Simulation summary

| Formula | Space group | System | Functional | Remark | Result | lab value |
|---|---|---|---|---|---|---|
| orthorhombic indium(III) nitride | Pbca | gap: G0W0, wavelength: 193, period: 100, width: 30, height: 150 | Meep, on r2SCAN with the gap of G0W0 from r2SCAN | - | WGP ER (λ = 193 nm) 30.8 dB; wire-grid transmittance T at λ = 193 nm 29 % | - |
| orthorhombic CaAu₂GeS₄ | I222 | - | r2SCAN and r2SCAN+rVV10 | - | ε_s 13.8 | - |
| triclinic C₂₄H₁₆Br₄Cu₂FeN₈ | P1̄ | - | r2SCAN+rVV10 | - | energy above the hull (EAH) 339 meV atom⁻¹; cohesive energy of the solid 5.02 eV atom⁻¹; calculated density 2.39 g/cm3 | - |
| tetragonal ordered Mg₀.₅Zn₀.₅S | P4̄m2 | biaxially strained by -1% in the (001) plane | PET-OMat-S (machine-learned potential) | - | E_strain 0.972 meV atom⁻¹; mean in-plane stress (negative in compression) -0.727 GPa | - |
| tetragonal UCoGa₅ | P4/mmm | (001) facet, outermost layer UGa, subsurface 2 Ga | r2SCAN meta-GGA | - | work function Φ 3.21 eV | - |
| orthorhombic Al₄PAsSb₂ | Pmm2 | - | SevenNet-l3i5 (machine-learned potential) | - | Voigt–Reuss–Hill shear modulus 26.16 GPa; Young's modulus (Voigt–Reuss–Hill average) 68.62 GPa; Poisson's ratio (Voigt–Reuss–Hill average) 0.311; empirically predicted hardness H_V 3.951 GPa; polycrystalline P-wave velocity 5.114 km/s; shear sound speed (polycrystalline) 2.677 km/s | - |
| TiTaBi | P4/nmm | - | r2SCAN meta-GGA | - | formation energy from the elements -0.12 eV atom⁻¹ | - |
| tetragonal aluminium antimonide | P4₂/mnm | (100) facet, 18.7 Å thick film | PET-MAD-S 1.6 (machine-learned potential) | - | γ_surf 0.48 J/m^2 | - |
| tetragonal La₂Rh₄SbAs₃ | P4̄m2 | - | r2SCAN meta-GGA | - | La 5d orbital occupancy per atom 2.2; barycentre of the filled part of the La 5d band referenced to the Fermi energy -2.68 eV; La 4f orbital occupancy per atom 0.2; barycentre of the filled part of the La 4f band referenced to the Fermi energy -1.94 eV; Rh 4d orbital occupancy per atom 8.4; barycentre of the filled part of the Rh 4d band referenced to the Fermi energy -2.82 eV | - |
| HfCuGa | P63/mmc | - | r2SCAN meta-GGA | - | bulk modulus B 141 GPa | - |
| monoclinic NaGeWO₅ | C2/c | - | r2SCAN+U | - | effective mass of electrons at an angle of 3° to the crystallographic c axis 0.98 m0; conduction-band effective mass along b 5.2 m0; CB effective mass m_e* at 3° from the a* direction 5.9 m0 | - |
| tetragonal K₂AuO₂ | I4/mmm | - | HSE06 hybrid DFT | - | calculated bandgap energy 1.48 eV | - |
| Fm-3m Au(111) on F-43m YNiSb(110) | - | - | r2SCAN+rVV10 | - | smallest cross-interface atomic separation 2.62 Å; interfacial dipole energy 1.57 eV | - |
| monoclinic Ca₂Ni₂Sn₃ | C2/m | - | r2SCAN meta-GGA | - | principal EFG component V_zz at the Ca site -1.77 ×10²¹ V/m²; Ca quadrupolar asymmetry parameter η_Q 0.57; modulus of the calcium nuclear quadrupole coupling e²Qq/h 1.75 MHz; frequency of the uppermost Ca NQR line 0.361 MHz; principal EFG component V_zz at the Ni site 3.22 ×10²¹ V/m²; Ni quadrupolar asymmetry parameter η_Q 0.98 | - |
| orthorhombic Cs₃NbTe₂S₂ | Fmm2 | - | r2SCAN+rVV10 | - | calculated direct band gap 1.98 eV; calculated E_gap with SO coupling 1.86 eV | - |
| C16H12N4O4Zn | C2/c | - | r2SCAN+rVV10 | - | principal EFG component V_zz at the Zn site 1.57 ×10²¹ V/m²; Zn quadrupolar asymmetry parameter η_Q 0.76; modulus of the zinc nuclear quadrupole coupling e²Qq/h 4.64 MHz; frequency of the uppermost Zn NQR line 1.28 MHz | - |
| trigonal MnCu₄In₃ | P3m1 | - | PET-OMat-S (machine-learned potential) | - | formation energy from the elements 0.25 eV atom⁻¹ | - |
| rhombohedral BaSrNI | R3̄m | - | r2SCAN+rVV10 | - | modulus of the strontium nuclear quadrupole coupling e²Qq/h 32.8 MHz; frequency of the uppermost Sr NQR line 5.46 MHz; principal EFG component V_zz at the N site 0.96 ×10²¹ V/m²; N quadrupolar asymmetry parameter η_Q 0.00; modulus of the nitrogen nuclear quadrupole coupling e²Qq/h 0.472 MHz; frequency of the uppermost N NQR line 0.354 MHz | - |
| orthorhombic caesium sulfamate | Pnma | - | r2SCAN meta-GGA | - | volume per atom 15.1 Å³/atom | CsNH2SO3 (P21/c): volume 14.83 Å³/atom (298 K, diffraction) |
| trigonal KNaAg₂Se₂ | P3̄m1 | - | LMBJ | - | electron effective mass m* 0.19 m0 | - |
| orthorhombic CsTmZnSe₃ | Cmcm | T/K = 600 | r2SCAN+rVV10 | - | phonon frequency below which 50% of the heat is carried 39 cm-1; phonon frequency below which 90% of the heat is carried 104 cm-1 | - |
| CaMn₂O₄ marokite | - | - | r2SCAN+U | without LO-TO splitting | maximum zone-center phonon frequency (no LO-TO splitting) 717 cm-1 | - |
| Ra2LuNpO6 | Fm-3m | - | r2SCAN meta-GGA | - | calculated direct band gap 1.08 eV; calculated E_gap with SO coupling 0.91 eV | - |
| pyrochlore Hg₂Nb₂O₇ | - | - | r2SCAN meta-GGA | - | volume per atom 13.1 Å³/atom | - |
| tetragonal Ca₅In₂Sn | I4/mcm | - | r2SCAN meta-GGA | - | formation energy from the elements -0.55 eV atom⁻¹ | - |
| tetragonal Mg₃Ag₄Ge | I4/mmm | - | r2SCAN meta-GGA | - | Ag 4d orbital occupancy per atom 9.9; barycentre of the filled part of the Ag 4d band referenced to the Fermi energy -5.53 eV; Ge 4s orbital occupancy per atom 1.8; barycentre of the filled part of the Ge 4s band referenced to the Fermi energy -8.44 eV; Ge 4p orbital occupancy per atom 3.7; barycentre of the filled part of the Ge 4p band referenced to the Fermi energy -3.19 eV | - |
| Mn2VF8 | I-42m | - | r2SCAN+U | - | electron effective mass m* 4.40 m0 | - |
| rhombohedral Hf₂RhAl₃ | R3̄m | (011̄2) facet, outermost layer half a plane of Hf, subsurface 2 Al | r2SCAN meta-GGA | - | work function Φ 3.88 eV | - |
| rhombohedral Sr₆CaHf(BO₃)₆ | R3̄ | silicon at the boron position, in the growth regime where the defect forms most readily | r2SCAN with HSE06 band edges | - | energy of formation for net charge +1 with the electron chemical potential at the VBM -2.69 eV; energy of formation for net charge 0 with the electron chemical potential at the VBM 2.61 eV; energy of formation for net charge -1 with the electron chemical potential at the VBM 6.84 eV | - |
| rhombohedral Ga₇P₅Sb₂ | R3m | - | HSE06 hybrid DFT | - | formation energy from the elements -0.37 eV atom⁻¹ | - |
| orthorhombic Ti₂RuPt | Cmcm | - | r2SCAN meta-GGA | - | principal EFG component V_zz at the Ti site 1.36 ×10²¹ V/m²; Ti quadrupolar asymmetry parameter η_Q 0.49; modulus of the titanium nuclear quadrupole coupling e²Qq/h 8.11 MHz; frequency of the uppermost Ti NQR line 1.69 MHz; principal EFG component V_zz at the Ru site 1.33 ×10²¹ V/m²; Ru quadrupolar asymmetry parameter η_Q 0.37 | - |
| tetragonal K₇O₂IBr₂ | I4/mmm | - | r2SCAN+rVV10 | - | energy above the hull (EAH) 2 meV atom⁻¹; cohesive energy of the solid 2.95 eV atom⁻¹; calculated density 2.74 g/cm3; formation energy with SOC -1.561 eV atom⁻¹ | - |